formula  space group  case  functional  remark  volume [Å3/atom]  experiment
trigonal Ca3Ag2Zn2P4  P-3m1  -  r2SCAN+rVV10  -  20.0  -
orthorhombic ordered Mg0.5Zn2.5Pd  Pbam  -  r2SCAN  -  14.4  -
CsYIn2Br6  R3  -  LDA  doubtful: it relaxed to a cell whose proportions differ from the given one's by over 8%  34.7  -
tetragonal ordered Hg0.25Cd0.75S  P-4m2  -  PET-OMAD-S (machine-learned potential)  -  24.9  -
monoclinic La8Al2Si  C2/m  -  r2SCAN  -  31.0  -
trigonal Pt2Al3  P-3m1  -  optB86b-vdW  -  16.1  -
bismuth-V  -  -  r2SCAN+rVV10  -  30.6  Bi (R-3m): volume 35.38 Å³/atom (diffraction)
rhombohedral WAsS  R-3m  -  r2SCAN+rVV10  -  18.5  -
monoclinic hafnium pyrophosphate (HfP2O7)  P21/c  -  r2SCAN  -  14.8  -
monoclinic Na2LiN9  C2/m  -  PET-OMat-S (machine-learned potential)  -  13.7  -
monoclinic Zn2In2Sn  P2/m  -  r2SCAN  -  22.5  -
monoclinic InWO3  C2/m  -  r2SCAN  -  14.2  -
Rb2MnS2  Ibam  -  r2SCAN+rVV10  -  28.7  volume 29.44 Å³/atom (diffraction)
monoclinic ordered Bi2AsTe0.5Se1.5  Cm  -  r2SCAN  -  30.0  -
tetragonal CsNa2AsO4  I-42m  -  optB88-vdW  -  17.1  -
tetragonal LiCu2Al  P4/mmm  -  r2SCAN  -  12.4  -
triclinic Zn3Ni36MnO40  P-1  -  HSE06  -  9.2  -
rhombohedral ordered In0.4Ga0.6P0.8As0.2  R3m  -  PET-OMat-S (machine-learned potential)  -  23.6  -
rutile tin dioxide  -  +1.2% uniaxial strain parallel to [001]  r2SCAN  -  12.2  unstrained SnO2 (P42/mnm): volume 11.92 Å³/atom (diffraction)
TlSe-type In0.5Ga0.5Se  -  +3.6% isotropic strain within the (001) plane  optPBE-vdW  -  28.8  -
trigonal ordered In0.5Al0.5Sb0.25As0.75  P3m1  -  GAM  -  29.1  -
tetragonal PbHg4S5  I-4m2  -  HSE06  -  27.8  -
monoclinic CsRbSnSe2S  C2/m  -  r2SCAN+rVV10  -  36.3  -
CuInSn2O6  R3  -  PBEsol  -  12.4  -